DFT results

| Crystal | Space group | System | Functional | Remark | Result | lab value |
|---|---|---|---|---|---|---|
| alpha-gadolinium metaborate | - | evaluated at temperature T = 300 K | r²SCAN | - | 3rd-order/2nd-order force ratio in percent for thermal displacements with classical statistics 12; 4ph percentage of the scattering rate of heat-carrying modes 12; coherences' conductivity κ$_{C}$ as a percentage of total lattice thermal conductivity 11 | - |
| Mg$_{0.364}$Hg$_{0.636}$S | F$\bar{4}$3m | random substitutional alloy | r2SCAN+rVV10 | - | volume per atom 24.4 Å³ per atom | - |
| Sc$_{2}$MgIn | Cmcm | - | r²SCAN | - | bulk modulus B$_{0}$ 63 GPa | - |
| eulytine-type BGO | - | - | LAK | - | volume per atom 16.0 Å³ per atom | volume 15.34 Å³/atom (diffraction) |
| YNb$_{2}$Pd$_{9}$ | I4/mmm | - | r²SCAN | - | plasma frequency 3.73 eV; rms band velocity at the Fermi level 5.29 ×10⁵ m/s; bulk resistivity × electron mean free path 19.7 ×10⁻¹⁶ Ω m²; minimum plasma frequency 2.85 eV; maximum Drude plasma frequency 4.11 eV; resistivity–mean free path product along the best axis 16.1 ×10⁻¹⁶ Ω m² | - |
| NH$_{4}$Co(HCO$_{2}$)Cl$_{2}$ | C2/c | - | r2SCAN+U+rVV10 | - | zz component of the N electric-field-gradient tensor in its principal axis system -0.87 ×10²¹ V/m²; EFG asymmetry (N) 0.95; absolute value of eQV_zz/h at the nitrogen nucleus 0.430 MHz; highest ν$_{NQR}$(N) 0.424 MHz; zz component of the Co electric-field-gradient tensor in its principal axis system 9.14 ×10²¹ V/m²; EFG asymmetry (Co) 0.43 | - |
| Cs$_{2}$NaNpF$_{6}$ | Fm$\bar{3}$m | - | r2SCAN shifted to the HSE06 gap | - | long-wavelength refractive index 1.55; electronic dielectric constant 2.41; refractive index at 589 nm 1.57; Abbe value 38; threshold energy for direct absorption of 1 per micrometer 4.13 eV; computed energy difference ΔE (absorption onset minus band gap) 1.21 eV | - |
| glassy Sn$_{0.49}$Zn$_{0.26}$In$_{0.25}$O$_{x}$ | - | - | r2SCAN+rVV10 | a learned potential made the glass | high-frequency dielectric constant 4.31; static relative permittivity 15.1 | - |
| Mo0.5W0.5Se2 on MoS2 | - | - | r2SCAN+rVV10 with HSE06 band edges | - | conduction-band offset (top layer minus the bottom layer) 0.478 eV | - |
| Cu$_{4}$SnGeS$_{2}$Te$_{4}$ | Pmm2 | 1/1 SL | HSE06 | - | volume per atom 24.9 Å³ per atom | - |
| C18H17IO3 | P21 | - | r2SCAN+rVV10 | - | convex hull distance ΔE$_{hull}$ 193 meV atom⁻¹; atomization energy per atom 4.98 eV/atom; ρ$_{calc}$ 1.77 g/cm3; heat of formation with spin-orbit effects included -0.149 eV/atom | - |
| monoclinic scandium(III) oxide | - | $\mathrm{F_{O}}$ center, 4i site at (0.03, 0, 0.66), under the growth conditions most favorable for the defect | r2SCAN with HSE06 band edges | further charges may be stable | energy of formation for net charge +1 with the electron chemical potential at the VBM -4.15 eV | - |
| Fm-3m NaF(100) on P42/mnm SnO2(100) | - | - | r2SCAN+rVV10 with HSE06 band edges | - | valence-band offset (film minus the substrate) -1.75 eV; conduction-band offset (film minus the substrate) 4.23 eV | - |
| Z-phase TaCrN | P4/nmm | +0.5% biaxial strain in the (100) plane | HSE06 | - | lowest ω$_{opt}$(Γ) (< 0 if imaginary) 113.2 cm⁻¹ | - |
| BaLaCoNbO$_{6}$ | P1 | - | r2SCAN+U | - | max. atomic-sphere spin moment m$_{s}$ 2.62 Bohr magnetons | - |
| MgZn$_{4}$Al$_{2}$ | I4/mmm | - | r²SCAN | - | width of the photon-energy range with hyperbolic dispersion 0.00 eV; interband ε$_{2}$ averaged over 800–2500 nm 81 | - |